GaZn3AgS5 in P1, missing gallium atom, Wyck. 1a, frac. coords. 0.01 0.19 0.6 | HSE (remark: further charges may be stable) | charge-state transition level (+/-) referenced to the VBM 1.00 eV | charge-state transition level (+/-) under the CBM 1.86 eV | charge-state transition level (-/3-) referenced to the VBM 1.85 eV | charge-state transition level (-/3-) under the CBM 1.00 eV
MgZrSc2 in Pmmm | HSE | theoretical energy band gap 0.0 eV
V2Hf2CN3 in P4/mmm | LDA | near-Fermi-level density of states (DOS, window half-width ≈ 0.2 eV) 0.666 states/eV per atom | spin polarization near E_F 13.15 %
Zn9HfMg2 in R-3m | r²SCAN | average Bader volume per Mg atom 6.4 Å³ | average Bader volume per Hf atom 17.6 Å³ | average Bader volume per Zn atom 17.4 Å³
In2GaP2As in Cm, Si substituting for P (site 2 of 4), 1 in 12 | PET-MAD-S 1.6 (machine-learned potential) | substitutional energy 1.7 eV
AgZn2WO6 in P1 | r²SCAN | C24 -19.4 GPa | C25 -37.0 GPa | C26 -13.0 GPa | C34 -4.5 GPa | C35 -26.5 GPa | C36 -6.5 GPa
SmLiCs2Br6 in Fm-3m | r2SCAN+rVV10 (remark: 4f levels left out) | ΔE_hull 0.0 meV atom⁻¹ | ρ 4.44 g/cm^3
FeCrB in Ima2 | r²SCAN | C44 177 GPa | C55 196 GPa | C66 182 GPa
cubic CoSi2 (111)/tetragonal PbTiO3 (100) Schottky contact | r2SCAN+rVV10 with HSE06 band edges (remark: this method failed a lab check: a barrier's change between two metals on one substrate) | E_c − E_F at the interface 0.39 eV | E_F − E_v at the interface 2.47 eV
Ni4Hf3Ge2Si2 in Immm | r²SCAN | cell volume per atom 14 Å³/atom
Cu2Ir7Y2La in R-3m | r²SCAN | abs. cross section per particle volume (small sphere in water, 400–700 nm) 13 μm²/μm³ | abs. cross section per particle volume (small sphere in water, 700–1350 nm) 3.0 μm²/μm³
ordered CrSe1.5S0.5 in P3m1, 600 K | r2SCAN+rVV10 | frequency at 50% cumulative lattice thermal conductivity 70 cm^-1 | frequency at 90% cumulative lattice thermal conductivity 119 cm^-1
In2Ba3O6 in I4/mmm, hydrogen in an interstitial position | r2SCAN with HSE06 band edges | charge-state transition level (+/-) referenced to the VBM 1.81 eV
NaGdSe2O8 in P-1 | r²SCAN | effective density of states in the valence band at 300 K 5.2e+20 cm^-3 | energy separation to the next valence band of the same spin 0.05 eV | magnitude of the VBM offset between spin channels 0.01 eV
Ti4CSb2N in P-3m1 | r²SCAN | abs. cross section per particle volume (small sphere in water, 400–700 nm) 17 μm²/μm³ | abs. cross section per particle volume (small sphere in water, 700–1350 nm) 5.1 μm²/μm³
Pt6CrV in P4/mmm, (001) in-plane biaxial strain of +1.5% | HSE | theoretical energy band gap 0.0 eV
RuTlSbO6 in P312 | r²SCAN | Ru-projected spin moment magnitude from a calculation with spin-orbit coupling 1.15 Bohr magnetons | total spin moment M_spin with spin–orbit coupling (SOC) 2.00 μB per formula unit
Au4Sr2Ge3As in P-4m2 | r²SCAN | shear modulus G 23.6 GPa | tensile modulus 64.4 GPa | ν 0.37 | ρ 9.60 g/cm^3 | bulk modulus of elasticity 80.7 GPa | universal elastic anisotropy index 0.18
AlGa2PSb2 in P3m1, (10-10) in-plane biaxial strain of -2% | GGA-PBEsol | lowest zone-center optical phonon frequency (negative if imaginary) 38.44 cm^-1
Pd3RhCsTe2 in Amm2 | r²SCAN | incompressibility 42 GPa
C19H13ClN2 in P-1 | r2SCAN+rVV10 | occupation n_3p per Cl atom 5.1 | VBM-referenced center of mass of the occupied Cl 3p partial DOS -3.65 eV
ordered Mg0.2Hg0.4Zn0.4Se in I-4m2 | GGA-PBEsol | lowest zone-center optical phonon frequency (negative if imaginary) 22.97 cm^-1 | direction-averaged lattice contribution to the thermal conductivity at 300 K 1.667 W/m·K | lattice thermal conductivity κ_⊥ (normal to c) at 300 K 2.003 W/m·K | isotopically pure lattice thermal conductivity κ_pure at 300 K, averaged over x, y and z 1.692 W/m·K
Ga7N5As2 in R3m | PET-MAD-S 1.6 (machine-learned potential) | cell volume per atom 15 Å³/atom
Hf2CSe MAX phase | r²SCAN | ΔE_f -1.3 eV/atom
ordered Mg0.125Zn0.875Se in F-43m, missing magnesium atom | r2SCAN with HSE06 band edges (remark: further charges may be stable) | number of unpaired electrons per defect of charge +2 0.00 | number of unpaired electrons per defect of charge -1 1 | number of unpaired electrons per defect of charge -2 0.00
Au3MgBa2 in Fmmm | r²SCAN | average Bader volume per Ba atom 28.4 Å³ | average Bader volume per Mg atom 12.1 Å³ | average Bader volume per Au atom 36.1 Å³
Al3Cr4Ta2C3 in C2/c | r²SCAN | average Bader volume per Ta atom 14.7 Å³ | average Bader volume per Cr atom 11.3 Å³ | average Bader volume per Al atom 12.7 Å³ | average Bader volume per C atom 9.9 Å³
cubic LaS (100)/cubic CaSe (100) interface | r2SCAN+rVV10 (remark: this method failed a lab check: work of separation) | work of separation 1.31 J/m^2
BaMg2Si2 in I4/mmm | r²SCAN | cell volume per atom 24 Å³/atom; vs measured: volume 23.98 Å³/atom (diffraction)
LaMn7O12 in Im-3 | r²SCAN | d_NN(Mn–O) 1.94 Å | d_NN(La–O) 2.65 Å
C12H11BrO2 in P21 | r2SCAN+rVV10 | electron band mass 2.40 mₑ
ordered Rb0.5K0.5NbO3 in Amm2, 1/1 superlattice | LMBJ | electron band mass 0.74 mₑ